Simulation summary

HoMnO3 (P63cm) by r2SCAN+U (remark: 4f levels left out) -> E_above_hull 0.0 meV/atom, density 7.25 g/cm³, total magnetic moment without the 4f contribution 1.33 μB per formula unit
MgBeO2 (Pna21) by DFT-r2SCAN -> maximum phonon wavenumber 957 cm^-1, highest Γ-point LO phonon wavenumber 957 cm^-1, mean vibrational frequency 501 cm^-1, θD (from mean phonon frequency) 961 K, maximum phonon gap 0 cm^-1, zero-point energy (ZPE) 93.2 meV/atom
Heusler GaVCo₂ by BEEF-vdW -> net spin moment 0.50 μ_B/atom; vs experimental value: saturation moment per atom = 0.48 μB
LaBaSbS₂ (#129), (001) face by r2SCAN+rVV10 -> workfunction 1.79 eV
Cs2TeS4 (C2/m) by r2SCAN+rVV10 -> principal EFG component Vzz at the Cs site -5.46 ×10²¹ V/m², cesium electric field gradient (EFG) asymmetry parameter 0.06, abs(CQ) for Cs 0.453 MHz, highest-frequency Cs NQR line 0.097 MHz, principal EFG component Vzz at the Te site -107 ×10²¹ V/m², tellurium electric field gradient (EFG) asymmetry parameter 0.06
Ga₂GeO₅ (#174) by DFT-r2SCAN -> net spin moment 0.00 μ_B/atom
CoTeO4 (P2/m) by r2SCAN+U+rVV10 -> largest on-site spin moment (sphere-integrated) 2.60 μB
XeC₂O₄F₂ (#12) by HSE06+D3(BJ) -> electron effective mass 2.15 mₑ
PtPdYSi₂ (#129) by DFT-r2SCAN -> absorptive part of the interband relative permittivity at 0.5 eV 46, absorptive part of the interband relative permittivity at 0.75 eV 27, absorptive part of the interband relative permittivity at 1 eV 23, absorptive part of the interband relative permittivity at 1.25 eV 25, absorptive part of the interband relative permittivity at 1.5 eV 16, absorptive part of the interband relative permittivity at 2 eV 9.5
Sc2BiSe (R-3m) by DFT-r2SCAN -> ρλ figure of merit along the worst transport axis 28.3 ×10⁻¹⁶ Ω m²
Fddd TiSi2(111) on P42/mnm MgF2(100) by r2SCAN+rVV10 (remark: this method failed a lab check: work of separation) -> work per unit area to separate the interface into two free surfaces 0.26 J/m²
WBaTeO₅F₂ (#14), substitutional Cl impurity at the O site, site multiplicity 4, Wyckoff letter e, coordinates 0.27 0.74 0.77 by DD-RSH-CAM -> (0/+1) defect level above the top of the valence band 3.20 eV, (0/+1) defect level below the bottom of the conduction band 2.70 eV, (-1/0) defect level above the top of the valence band 5.75 eV, (-1/0) defect level below the bottom of the conduction band 0.15 eV
W₂TiScC₃ (#8) by DFT-r2SCAN -> CIELAB lightness 76, color coordinate a* -1, b* (CIELAB color) 3, CIELAB chroma 3
Sr4OI6 (P63mc) by r2SCAN+rVV10 -> bulk modulus B0 29 GPa
AuFe₂Br₈ (#12) by r2SCAN+U+rVV10 -> calculated Eg^dir 0.44 eV, calculated Eg (with SOC) 0.40 eV
cesium hexafluororhenate(IV) (Cs₂ReF₆) (#164) by DFT-r2SCAN -> Pugh ratio (K/G) 2.11, longitudinal elastic wave velocity (vl) 2.76 km/s, transverse speed of sound 1.49 km/s, mean sound velocity vm 1.66 km/s, Debye temperature 185 K, minimum lattice thermal conductivity 0.45 W/m·K
B1 rubidium fluoride, geometry optimized with r2SCAN by G₀W₀@r2SCAN, plus r2SCAN's shift by spin-orbit coupling -> calculated Eg^dir 9.95 eV; vs experimental value: band gap = 10.4 eV
CrCs₃O₄ (#5) by r2SCAN+U -> me* (DOS) 9.2 mₑ, 300 K effective density of conduction-band states NC 7e+20 cm^-3, energy separation to the next conduction band of the same spin 1.17 eV, spin splitting between the conduction band edges 0.80 eV, hole effective mass mh* 7.2 mₑ, density of states effective mass of holes 3.7 mₑ
yttrium orthovanadate (100) (zircon type) covered by rhodium (001) by r2SCAN+rVV10 with HSE06 band edges -> Schottky barrier height for electrons 0.661 eV
InLaCa₂SeS₃ (#6) by DFT-r2SCAN -> GH 24.59 GPa, VRH-averaged elastic modulus E 63.35 GPa, excess enthalpy over a mechanical mixture of P2/m Ca₂LaInSe₄ and P2/m Ca₂LaInS₄ 0.839 meV/atom, isotropic Poisson ratio (VRH) 0.288, isotropic aggregate VP 4.537 km/s, polycrystalline shear wave velocity 2.476 km/s
Os₂Bi₅O₁₂ (#12) by DFT-r2SCAN -> net spin moment 0.00 μ_B/atom
cuprous hexafluoroantimonate (CuSbF₆) (#225) by DFT-r2SCAN -> volume per atom 16.3 Å³/atom
W₂Ge₃ (#139) by optPBE-vdW -> enthalpy of formation 0.30 eV/atom
InCuHo (#189) by DFT-r2SCAN -> N(EF) 0.35 per eV per atom
Al₂GaP₂As (#44) by DD-RSH-CAM -> calculated band gap 2.17 eV
VTe₂H (#160), 2D form, layer number N = 1 by rVV10 -> energy of cleavage 0.45 J/m²
amorphous La53Zr47 oxynitride with 25% N by DFT-r2SCAN (remark: a learned potential made the glass) -> static dielectric constant ε0 26.049
GaTaTiC (#164), biaxially strained by -3% in the (0001) plane by DFT-PBEsol -> volume per atom 13.1 Å³/atom
IrRhY₂ (#225) by DFT-r2SCAN -> modulus of elasticity in shear 39.0 GPa, elastic modulus (E) 106 GPa, Poisson ratio 0.36, density 9.86 g/cm³, inverse volume compressibility 129 GPa, elastic anisotropy (universal index) 0.29
C₅H₁₈N₂O₂₁Se₆V₃ (#1) by r2SCAN+U+rVV10 -> hole mass along an axis tilted 10° from [110] 25 mₑ, hole effective mass at 15 degrees from the direction perpendicular to the ab plane 43 mₑ
LaYCu2Bi4 (P4mm) by r2SCAN+rVV10 -> principal EFG component Vzz at the Cu site 0.24 ×10²¹ V/m², copper electric field gradient (EFG) asymmetry parameter 1, abs(CQ) for Cu 1.29 MHz, highest-frequency Cu NQR line 0.747 MHz
CrCsAs (#129) by DFT-r2SCAN -> modulus of elasticity in shear 14 GPa, elastic modulus (E) 34 GPa